Calculated properties

Ru$_{3}$RhCo$_{3}$ (R3m) | MACE-MPA-0 (machine-learned potential) | lowest q = 0 optical phonon frequency ν$_{opt}$ (minus sign if imaginary) 64.07 cm^-1
FePd$_{12}$Ag$_{3}$ (P4/mmm) | DFT (r2SCAN) | heat of formation -0.06 eV atom⁻¹
Ga$_{4}$AlN$_{2}$P$_{3}$, (11$\bar{2}$0)-cut slab, ~7 Å thick, indexed on the ordered crystal's axes, outermost P replaced by Sb | TM | theoretical bandgap 1.25 eV
WSi$_{2}$ (001) [I4/mmm] on Sr$_{4}$As$_{2}$O (001) [I4/mmm] | r²SCAN+rVV10 | closest atomic contact across the interface 2.68 angstrom | interface dipole potential step ΔV 2.31 eV
BaYCuTe$_{3}$ (Cmcm), $\mathrm{K_{Ba}}$ defect | r²SCAN+rVV10 with HSE06 band edges | E(0/-1) - E$_{VBM}$ 0.02 eV | E$_{CBM}$ - E(0/-1) 1.14 eV
cubic europium(II) fluoride | optB86b-vdW | mean atomic volume 16.3 Å³ per atom; vs expt.: volume 16.23 Å³/atom (diffraction)
wolframite-type magnesium tungstate, $\mathrm{Lu_{W}}$ defect, 1 of 8 replaced | r²SCAN+rVV10 | theoretical largest spacing between adjacent energy levels near the Fermi level 2.459 eV | theoretical energy gap between occupied and unoccupied states 0.403 eV; vs expt.: undoped MgWO4 (wolframite, P2/c): band gap 4.06 eV (direct, optical absorption)
Ca$_{3}$NbO$_{6}$ (P2$_{1}$/c), (10$\bar{2}$) slab, CaO termination above O | DFT (r2SCAN) | work function Φ 4.83 eV
Co$_{2}$PtCu$_{2}$ (Immm), (110) slab, t$_{film}$ = 4.2 Å | PBEsol+DMFT | max. long-lived d moment (PM state) 1.463 μ_B | max. instantaneous d moment 1.822 μ_B | m*/m$_{band}$ 3.966
Ca3AlP3 (Pnma), interstitial P | hybrid DFT (HSE06) (remark: further charges may be stable) | E(+3/+2) - E$_{VBM}$ 0.32 eV | E$_{CBM}$ - E(+3/+2) 1.24 eV | E(+2/+1) - E$_{VBM}$ 0.35 eV | E$_{CBM}$ - E(+2/+1) 1.21 eV | E(+1/0) - E$_{VBM}$ 0.82 eV | E$_{CBM}$ - E(+1/0) 0.74 eV
Ca$_{2}$Cu$_{3}$AgGe$_{4}$ (P$\bar{4}$m2) | DFT (r2SCAN) | bulk resistivity times mean free path along the axis where the product is largest 14.9 ×10⁻¹⁶ Ω m²
La$_{2}$Te (I4/mmm) | r²SCAN+rVV10 (remark: metallic, and in good metals electrons carry most of the heat) | B/G ratio 2.04 | longitudinal speed of sound 3.69 km s⁻¹ | transverse sound velocity 2.01 km s⁻¹ | average sound velocity 2.24 km s⁻¹ | Θ$_{D}$ 211 K | κ$_{L}$,min 0.43 W m-1 K-1
rubidium mercury iron bromide (Rb2HgFeBr6) (C2/m, no. 12) | r²SCAN+U+rVV10 | first-neighbor distance r(Fe–Br) 2.58 angstrom | first-neighbor distance r(Hg–Br) 2.64 angstrom | first-neighbor distance r(Rb–Br) 3.44 angstrom
ordered Ga$_{0.75}$Al$_{0.25}$N (Pm), $\mathrm{Va_{N}}$ defect, 1a (0.88, 0, 0.67), allowed μ$_{i}$ giving the lowest defect ΔH$_{f}$ | r²SCAN with HSE06 band edges (remark: further charges may be stable) | formation energy at the VBM for charge state +3 -1.14 eV | formation energy at the VBM for charge state +2 -0.78 eV | formation energy at the VBM for charge state +1 -0.42 eV | formation energy at the VBM for charge state 0 2.79 eV | formation energy at the VBM for charge state -1 6.23 eV | formation energy at the VBM for charge state -2 10.64 eV
calcite-type aluminum orthoborate | DFT (r2SCAN) | energy above the convex hull 2 meV atom⁻¹ | cohesion energy 6.62 eV atom⁻¹ | ρ$_{calc}$ 3.60 g/cc
Cs4KSnWO3F9 (Pm) | derived from HSE06, and from the study of self-trapping (r²SCAN, with the carrier's self-interaction removed), with any spin-orbit correction | theoretical energy gap, corrected for any spin-orbit coupling, minus the depth of the self-trapped electron state below the CBM 1.82 eV
ScPt$_{6}$Ga (P4/mmm) | DFT (r2SCAN) | heat of formation -0.80 eV atom⁻¹
Li4Ra3As4 (Immm) | r²SCAN+rVV10 | NN As–As separation 2.50 angstrom | first-neighbor distance r(Li–As) 2.83 angstrom | first-neighbor distance r(Li–Ra) 3.37 angstrom | first-neighbor distance r(Ra–As) 3.39 angstrom
Sc$_{3}$Rh$_{2}$In$_{4}$ (P$\bar{6}$) | DFT (r2SCAN) | electric field gradient V$_{zz}$ at Sc 1.40 ×10²¹ V/m² | Sc quadrupolar asymmetry parameter η$_{Q}$ 0.18 | unsigned quadrupole coupling constant (QCC) of Sc 7.47 MHz | highest-frequency Sc NQR line 1.59 MHz
ordered Cd$_{0.5}$Zn$_{0.5}$Se (P$\bar{4}$m2), $\mathrm{Al_{Zn}}$ defect | r²SCAN+rVV10 with HSE06 band edges | E(+1/0) - E$_{VBM}$ 1.82 eV | E$_{CBM}$ - E(+1/0) 0.02 eV
Sc$_{3}$Ir$_{2}$Cu (Cmmm) | DFT-PBEsol | D(E) averaged from about 0.2 eV below to about 0.2 eV above E$_{F}$ 0.528 states/eV per atom | G$_{H}$ 61.59 GPa | Hill-averaged Young's modulus 162.4 GPa | intraband plasma frequency ω$_{p}$ (isotropic average) 5.017 eV | direction-averaged ρλ 11.01 10⁻¹⁶ Ω m² | ν$_{H}$ 0.318
Nb$_{5}$Ge$_{2}$As (I4/mcm) | DFT (r2SCAN) | unscreened plasma energy of the conduction electrons 4.58 eV | lowest principal unscreened plasma frequency 4.52 eV | ħω of the lowest plasmon 20.27 eV | solar absorptance of an opaque sample 41 % | luminous transmittance of a 10 nm thick film 26 % | width of the hyperbolic frequency range 0.00 eV
Cd4BeSe5 (I-4), interstitial H, in the growth that favours it most | r²SCAN+rVV10 with HSE06 band edges | formation energy at the VBM for charge state +1 0.68 eV | formation energy at the VBM for charge state -1 3.79 eV
EuGe2-type barium disilicide, under uniaxial strain of +1.6% in the [11$\bar{2}$0] direction | vdW-DF-C09 | D(E) averaged from about 0.2 eV below to about 0.2 eV above E$_{F}$ 0.342 states/eV per atom | avg. Fermi velocity v$_{F}$ 5.817 10⁵ m/s | energy difference ΔE with respect to the unstrained lattice 1.717 meV atom⁻¹ | uniaxial stress (+ tensile, − compressive) 1.194 GPa